Simulation summary

Calculations on RbCoNpSe3 (P21/m, monoclinic) with r²SCAN+rVV10 yield a cell volume per atom of 29.0 Å³/atom.
With r²SCAN+rVV10, we obtain for CaYRh (I4mm, tetragonal) a cell volume per atom of 25.7 Å³/atom.
With HISS, we obtain for KGaGeSe4 (I-4) a cell volume per atom of 29.7 Å³/atom.
With DFT (r2SCAN), we obtain for AuGaZrO4 (Cm) a cell volume per atom of 12.8 Å³/atom.
Calculations on Hf2SnS3Se3 (P3m1, trigonal) ((0001) biaxial strain, ε = -3%) with BEEF-vdW yield a cell volume per atom of 25.1 Å³/atom.
Calculations on CdPb2As2 (R-3m, rhombohedral) with r²SCAN+rVV10 yield a cell volume per atom of 26.4 Å³/atom.
With DFT (r2SCAN), we obtain for TiCoP (Pnma, orthorhombic) a cell volume per atom of 12.0 Å³/atom.
Calculations on Li2CuPtO4 (P2/m, monoclinic) with DFT (r2SCAN) yield a cell volume per atom of 9.7 Å³/atom.
With r²SCAN+U, we obtain for Ni2GaO4 (Fd-3m, cubic) a cell volume per atom of 9.9 Å³/atom.
Calculations on RbLiMgPo2 (I-4m2, tetragonal) with r²SCAN+rVV10 yield a cell volume per atom of 33.6 Å³/atom.
Calculations on CuHg2AlSe4 (I-4, tetragonal) with DFT-PBEsol yield a cell volume per atom of 24.7 Å³/atom.
Calculations on Ti4AgIn5 (P4/mmm, tetragonal) with DFT (r2SCAN) yield a cell volume per atom of 19.2 Å³/atom.
With r²SCAN+rVV10, we obtain for I-Cu2WS4 (I-42m, tetragonal) a cell volume per atom of 21.0 Å³/atom.
With GFN1-xTB (tight binding), we obtain for NbWS4 (P2/m, monoclinic) a cell volume per atom of 16.3 Å³/atom.
Calculations on HfP2 (Pnma) with DFT (r2SCAN) yield a cell volume per atom of 16.4 Å³/atom.
With DFT (r2SCAN), we obtain for V2GeC (P63/mmc, hexagonal) a cell volume per atom of 11.7 Å³/atom.
Calculations on K2In2S3Te (C2, monoclinic) with AM05 yield a cell volume per atom of 32.3 Å³/atom.
With DFT (r2SCAN), we obtain for In3SnO6 (Ibca, orthorhombic) a cell volume per atom of 13.4 Å³/atom.
Calculations on TlCu2(SeO3)2 (P-1, triclinic) with DFT (r2SCAN) yield a cell volume per atom of 18.1 Å³/atom.
Calculations on Zr6FeSb2 (P-62m, hexagonal) with DFT (r2SCAN) yield a cell volume per atom of 21.5 Å³/atom.
With DFT (r2SCAN), we obtain for Ca5AgZn2 (I4/mcm, tetragonal) a cell volume per atom of 29.3 Å³/atom.
With DFT (r2SCAN), we obtain for CuCd3InS5 (P1, triclinic) a cell volume per atom of 23.6 Å³/atom.
With r²SCANh, we obtain for K2WO4 (C2/m, monoclinic) a cell volume per atom of 18.2 Å³/atom. Measurements on K2WO4 (C2/m) find a volume of 18.36 Å³/atom (diffraction).
Calculations on KTlS (P21/m, monoclinic) with r²SCAN+rVV10 yield a cell volume per atom of 30.7 Å³/atom.